Calculated properties

Formula; Space group; Case; Theory; Remark; Result; lab value
IrI₃F₂; C2/m, #12; -; r2SCAN, from the optical spectrum; -; ħω_p (Drude) 3.34 eV; -
chromium(III) oxychloride (CrOCl); -; substitutional selenium impurity at the chlorine site in a sheet, 25% Se; PBE+U; doubtful; ionization potential (IP) 6.0 eV; -
MgZnO₂; R3̄m, #166; -0.75% biaxial strain in the (11-20) plane; DFT-PBEsol; -; "lowest zone-centre optic mode frequency (negative when imaginary) 167.1 1/cm; κ_lat ⊥ c at 300 K 12.48 W/(m K)"; -
LaCu₂; P6/mmm, #191; +2.4% uniaxial strain along [0001]; DFT-PBEsol; -; "average DOS within approximately ±0.2 eV of the Fermi level 0.598 states/eV per atom; Fermi-surface average of vF 5.490 10⁵ m/s; unscreened plasma energy averaged over polarisation directions 5.212 eV; ωp (basal plane) 5.634 eV; intraband plasma frequency ωp (E ∥ c) 4.244 eV; ρ0λ averaged over transport directions 11.10 10⁻¹⁶ Ω m²"; -
1T-SnSe2; P-3m1; sheet, 2 layers; PBE+D3(BJ); -; energy of cleavage 0.4 J m-2; -
Li₂CaPbO₄; I4̄2m, #121; -; RPBE; -; electron band mass 0.64 m_e; -
Hg₂NiWO₆; P312, #149; -; r2SCAN+U; -; "ρ 8.53 g/cm3; formation energy with respect to competing phases 297 meV/atom"; -
Na2LiI3; Cmc21; -; r2SCAN+rVV10; -; net magnetic moment μ 0.0 Bohr magnetons per atom; -
alpha-cristobalite SiO2; P41212; -; DFT-PBE; -; "Voigt–Reuss–Hill shear modulus 39.65 GPa; E_Hill 66.67 GPa; elastic constant C11 59.26 GPa; elastic constant C12 2.64 GPa; elastic constant C13 -4.04 GPa"; shear modulus 39.1 GPa (low cristobalite), Young's modulus 65.2 GPa (Hill average of Brillouin-scattering elastic constants), C11 59.4 GPa (Brillouin scattering), C12 3.8 GPa (single crystal, Brillouin scattering), C13 -4.4 GPa (single crystal, Brillouin scattering)
Tm₂PdPt₅B₂; P4mm, #99; -; DFT-PBE; -; "G 35.3 GPa; Young's modulus of elasticity 99 GPa"; -
ceria (CeO₂); -; +2% biaxial strain in the (001) plane, other dimensions held; DFT-PBEsol; -; "total energy per atom referenced to zero strain 13.63 meV/atom; mean in-plane stress σ∥ (positive = tensile) 8.554 GPa"; -
ZrTiSi₂; Pmn2₁, #31; neutral titanium-on-zirconium antisite, 32-atom cell; DFT-PBE; -; average DOS within approximately ±0.4 eV of the Fermi level 0.398 states/eV per atom; -
Nb6B2C; P-31m; -; DFT-r2SCAN; -; formation energy per atom -0.4 eV per atom; -
γ-magnesium orthosilicate; -; -; DFT-PBE; -; calculated lowest direct band-gap energy E_dir 5.047 eV; Mg2SiO4 (forsterite, Pnma): band gap 8.7 eV (300 K, normal-incidence specular reflectance)
O1-cobalt dioxide; P3̄m1, #164; -; r2SCAN+U+rVV10; -; "maximum on-site magnetic moment 1.04 μ_B; saturation magnetisation μ_0M_s 0.00 T"; -
Li₂SrTiO₄; P6₃cm, #185; -; DFT-HSE06; -; net magnetic moment μ 0.0 Bohr magnetons per atom; -